| formula | space group | case | theory | remark | computed band gap [eV] | observed |
|---|---|---|---|---|---|---|
| NbVO$_{5}$ | P4 | - | HSE06 | - | 3.31 | - |
| Pb2SnO6 | Pnnm | - | HSE06 | - | 1.00 | - |
| Li$_{2}$PdZn | F-43m | - | r²SCAN | - | 0.00 | - |
| ReGaSi | P4/nmm | - | HSE06 | - | 0.71 | - |
| CdO | - | (110) film, about 11 Å thick, with Zn for the outermost Cd | HSE03 | - | 1.49 | - |
| Rb6AuI3Cl2 | C2/m | - | r2SCAN+rVV10 | - | 3.79 | - |
| V$_{3}$Co$_{7}$ | C2/m | (100)-plane biaxial strain: +1% | SCAN+rVV10 | - | 0.00 | - |
| Mg3WN4 | Pmn21 | - | DD-r2SCANH with spin-orbit coupling | - | 5.62 | - |
| Sc$_{5}$S$_{6}$ | C2/m | (010) face, slab thickness = 10.9 Å | HSE06 | - | 0.00 | - |
| LiPt3 | Pm-3m | on the lattice of ErPt3 | HSE06 | - | 0.00 | - |
| Nd$_{3}$Tb(PO$_{4}$)$_{4}$ | Cm | - | HSE06 | 4f levels left out | 7.42 | - |
| Pd$_{3}$Se$_{8}$ | R-3 | - | HSE06 | - | 0.00 | - |
| Zn$_{6}$Te$_{5}$Se | Cm | - | HISS | - | 2.23 | - |
| In$_{4}$GaN$_{5}$ | I4/m | +1.6% [100] uniaxial strain, lateral dimensions fixed | PBEsol | doubtful: the gap is so narrow that the bands may be crossed or inverted | 0.03 | Ga0.2In0.8N (alloy, P63mc): band gap = 0.98 eV (film, 10 K, photoluminescence) |
| ZrPt$_{2}$Se$_{6}$ | C2/m | (001)-plane biaxial strain: -2.4% | evGW0@PBEsol | - | 1.02 | - |
| Al3NTe3 | Imm2 | - | r2SCAN+rVV10 | - | 0.91 | - |
| BaMg$_{3}$La$_{2}$ | P4/mmm | -4.5% [110] uniaxial strain, lateral dimensions fixed | LDA | - | 0.00 | - |
| Pd3O8 | R-3 | - | r²SCAN | - | 0.00 | - |
| SrGdZn$_{2}$Ga$_{2}$ | P-3m1 | - | HISS | - | 0.00 | - |
| CsCr$_{3}$Te$_{5}$ | C2/m | - | HSE06 | - | 0.00 | - |
| Ge3SiO8 | Cmmm | - | evGW0 | - | 5.57 | - |
| Ba3SiO | Pnma | - | HSE06 | - | 0.67 | band gap = 0.62 eV (orthorhombic inverse perovskite, ceramic, 300 K, diffuse reflectance) |
| Ca$_{2}$HgO$_{2}$Br$_{2}$ | C2/m | - | HSE06 | - | 4.22 | - |
| LiAgBr$_{3}$ | Cc | - | r2SCAN+rVV10 | - | 0.00 | - |
| AlGa$_{2}$BSb$_{3}$As | Pm | - | HSE06 | - | 0.32 | - |
| YbNiIn$_{2}$ | Cmcm | under uniaxial strain of -3% in the [010] direction | OFR2 | 4f levels left out | 0.00 | - |
| MnAlNbO$_{5}$ | P-1 | - | r2SCAN+U | - | 2.59 | - |
| C32H32N2 | P-1 | - | HSE06 | - | 3.27 | - |
| Ir$_{2}$Zn$_{2}$Ga | P4/mbm | - | r²SCAN | - | 0.00 | - |
| SrSbAsO$_{6}$ | P-31m | - | r²SCAN | - | 3.50 | - |
| AgGaAl$_{4}$S$_{8}$ | P-42m | - | HSE06 | - | 3.01 | - |
| K2UZr2Te6 | C2/m | - | HSE06 | - | 0.00 | - |